Calculated properties

[HSE] amorphous O-In-Ga-Zn (14.3 at.% In, 14.3 at.% Ga and 14.3 at.% Zn, balance O), phosphorus-on-oxygen substitution, mean over sites (remark: this method failed its lab check; a learned potential made the glass): transition level above valence band (0/-1) = 1.91 eV, transition level below conduction band (0/-1) = 0.78 eV, transition level above valence band (+1/-1) = 2.60 eV, transition level below conduction band (+1/-1) = 0.09 eV
[r²SCAN] CuS2Y [P2/m]: electron density of states mass = 0.50 m_e, effective density of conduction states at 300 K = 8.8e+18 per cm³, distance to the next conduction band = 0.50 eV, hole mass = 1.0 m_e, hole density of states mass = 1.2 m_e, effective density of valence states at 300 K = 3.2e+19 per cm³
[r²SCAN] TiMoN [P4/nmm]: quadrupole coupling size (N) = 0.087 MHz, highest NQR line (N) = 0.065 MHz
[r2SCAN+U] Mn3Ti3Sb2O16 [P1]: energy above hull = 111 meV/atom, density = 4.78 g/cm³, formation energy with spin-orbit coupling = -2.268 eV/atom
[HSE] Ge2MgTb2 [P4/mbm]: undoped conductivity over relaxation time (300 K) = 160 ×10¹⁸ per Ω m s, undoped conductivity over relaxation time (600 K) = 160 ×10¹⁸ per Ω m s, undoped conductivity over relaxation time (900 K) = 160 ×10¹⁸ per Ω m s
[r²SCAN] GaGe2Mg2Y [Pmc2_1]: permittivity at 633 nm (ε1) = 2.4, permittivity at 633 nm (ε2) = 25
[DFT-LDA] Y3Cu4Si2 [C2/m], neutral Y vacancy (site 2 of 2), 27-atom cell, from the pure elements (remark: doubtful: it includes the strain energy of another functional's geometry): defect formation energy = 4.64 eV
[r²SCAN] BiCs4O12Pa3 [Im-3m]: mean electron mass = 0.59 m_e
[r²SCAN] La3Cu2Al7 [R-3m]: unscreened plasma energy of free electrons = 3.55 eV, least unscreened plasma energy over polarisations = 3.20 eV, lowest plasmon = 13.30 eV, plasmonic quality −ε1/ε2 at 633 nm = 0.13, sunlight absorbed by an opaque piece = 37 %, daylight through a 10 nm film = 15 %
[r2SCAN with HSE06 band edges] copper magnesium tin sulfide (Cu2MgSnS4) [I-42m], hydrogen in an interstitial position, in the growth that favours it most: formation energy with Fermi level at valence band top (charge +1) = 0.77 eV, formation energy with Fermi level at valence band top (charge 0) = 2.21 eV, formation energy with Fermi level at valence band top (charge -1) = 3.05 eV
[r²SCAN] Cu2LaSi2 [I4/mmm]: highest phonon frequency = 369 cm-1, mean phonon frequency = 194 cm-1, Debye temperature of the mean phonon frequency = 373 K, widest phonon gap = 91 cm-1, zero point energy = 36.1 meV/atom, isochoric specific heat at 298 K = 0.355 J/(g K); vs experiment: Debye temperature 410 K (polycrystal, calorimetric, low-temperature specific heat by thermal relaxation)
[r2SCAN+rVV10] Ca4Bi2O [I4/mmm]: bulk modulus = 51 GPa